{"formula": "Mn3Cu4O8", "sg": "#139", "xc": "r2SCAN+U", "average volume per atom [Å3/atom]": 13}
{"formula": "NiBeAs", "sg": "F-43m", "xc": "r²SCAN", "density ρ [g cm⁻³]": 6.28, "energy above the convex hull of competing phases [meV atom⁻¹]": 96, "atomization energy per atom [eV atom⁻¹]": 4.04, "DOS at EF [per eV per atom]": 0.35}
{"formula": "PbGa", "sg": "#12", "xc": "GGA-PBEsol", "E_form [eV atom⁻¹]": 0.1}
{"formula": "RhYbAs", "sg": "#189", "xc": "r²SCAN", "net magnetic moment μ [μB per atom]": 0.0}
{"formula": "SiC", "sg": "P3m1", "case": "at 7.5 GPa", "xc": "GGA-PBE", "electron effective mass [m₀]": 0.35, "expt.": "SiC (α, P63mc) at ambient pressure: electron mass 0.62 m_e (weighted average over directions)"}
{"formula": "In4PtLa", "sg": "#51", "xc": "r²SCAN", "net magnetic moment μ [μB per atom]": 0.0}
{"formula": "Mg2AsBr", "sg": "#160", "xc": "PET-MAD-S 1.6 (machine-learned potential)", "E_form [eV atom⁻¹]": -1.0}
{"formula": "FeKF4", "sg": "#160", "xc": "r²SCAN", "net magnetic moment μ [μB per atom]": 0.3}
{"formula": "Zn2Au5MgPr2", "sg": "#166", "xc": "PBEsol, at 300 K with vibrations", "PBEsol volume at 300 K including vibrational effects [Å3/atom]": 20.50}
{"formula": "C15 Al2Ca", "sg": "#227", "xc": "GGA-PBEsol", "electron-phonon resistivity at 300 K along the direction of highest conductivity [micro-ohm cm]": 10.38, "electrical resistivity anisotropy ratio (max/min)": 1.00, "phonon-limited electrical resistivity at 77 K from the Ziman formula [micro-ohm cm]": 1.06, "phonon-limited temperature coefficient of resistivity α (300 K) [% per K]": 0.39, "Drude scattering time τ at 300 K [fs]": 13.7, "ħω_p (PBEsol) [eV]": 5.87}
{"formula": "LuTlTe2", "sg": "#166", "xc": "HSE", "calculated smallest direct gap [eV]": 2.06}
{"formula": "calcite-type CdCO3", "xc": "GGA-PBEsol", "average volume per atom [Å3/atom]": 11, "expt.": "volume 11.39 Å³/atom (diffraction)"}